InO6SbZn2 (space group R3) / HSE06 hybrid DFT / calculated band gap: 3.09 eV
Cr(C3H6O)2(SCN)2 (space group P-1) / r2SCAN+rVV10 / field gradient Vzz (N): -2.42 ×10²¹ V/m² / field gradient's asymmetry (N): 0.18 / quadrupole coupling size (N): 1.19 MHz / highest NQR line (N): 0.948 MHz / field gradient Vzz (Cr): 3.57 ×10²¹ V/m² / field gradient's asymmetry (Cr): 0.67
Ca2MgSb2 (space group P21/c) / r2SCAN+rVV10 shifted to the HSE06 gap / refractive index at 589 nm (at 41° from a): 3.82 / refractive index at 589 nm (at 38° from c): 3.86 / refractive index at 589 nm (along b): 3.87
Y2RuPt3Al4 (space group P-4m2) / r2SCAN meta-GGA / permittivity at 633 nm (ε1): -3.3 / permittivity at 633 nm (ε2): 19
In5IrLaPt (space group Imm2) / r2SCAN meta-GGA / permittivity at 633 nm (ε1): -2.0 / permittivity at 633 nm (ε2): 21
Cu5Pt6Ti (space group Cmmm) / r2SCAN meta-GGA / field gradient Vzz (Ti): -2.17 ×10²¹ V/m² / field gradient's asymmetry (Ti): 0.61 / quadrupole coupling size (Ti): 13.0 MHz / highest NQR line (Ti): 2.67 MHz
chalcopyrite copper gallium disulfide (space group I-42d) / r2SCAN0 / calculated band gap: 3.23 eV; vs experimental value: band gap 2.53 eV (with an exciton binding energy of 29 meV added, extrapolated to 0 K, by photoluminescence, on a single crystal)
film of cubic Pt(111) on hexagonal BaNiO3(10-10) / r2SCAN+rVV10 with HSE06 band edges (remark: this method failed a lab check: a barrier's change between two metals on one substrate) / electron barrier: 0.912 eV / hole barrier: 2.28 eV
SrCoZnP (space group P4/nmm) / r2SCAN+rVV10 / bulk modulus: 59 GPa
AtHLi2O (space group Pnma) / r2SCAN shifted to the HSE06 gap / refractive index at long wavelengths: 1.77 / electronic permittivity: 3.13 / refractive index at 589 nm: 1.82 / birefringence at long wavelengths: 0.058 / birefringence at 589 nm: 0.061 / Abbe number: 23
orthorhombic CaTiO3(001) on monoclinic La2Si2O7(011) / r2SCAN+rVV10 with HSE06 band edges / valence offset (film less substrate): -0.313 eV / conduction offset (film less substrate): -3.34 eV
AlN4Sc2Y (space group P4mm), lattice parameters set to Sc2InAlN4 values / r2SCAN meta-GGA / lowest optical phonon at the zone centre (negative if imaginary): -183.8 cm⁻¹
In8P7Sb (space group P-4m2), on the lattice of In8As7Sb / DFT (PBEsol) / shear modulus (Hill average): 28.07 GPa / Young's modulus (Hill average): 68.02 GPa / elastic constant C11: 80.77 GPa / elastic constant C12: 11.11 GPa / elastic constant C13: 26.18 GPa / elastic constant C33: 65.57 GPa
In2IrLa (space group Cmcm), (010) surface, 10.2 Å thick layer / DFT (PBEsol) / surface energy: 0.96 J/m2
C10H10AuCl5N2 (space group Ibam) / r2SCAN+rVV10 / mean electron mass: 2.00 m_e
ClCsO2Se (space group P21/m) / r2SCAN meta-GGA / distance to the next valence band: 0.00 eV